Experimentally, Si2N2O (Cmc21) has a volume of 11.81 Å³/atom (diffraction). Calculations on Si2N2O [Cmc21] with AM05 yield an atomic volume of 12 Å³/atom.

Calculations on H₂Si₃O₆ [P4₃2₁2, No. 96] with DFT (r2SCAN) yield an E_f of -2.4 eV atom⁻¹.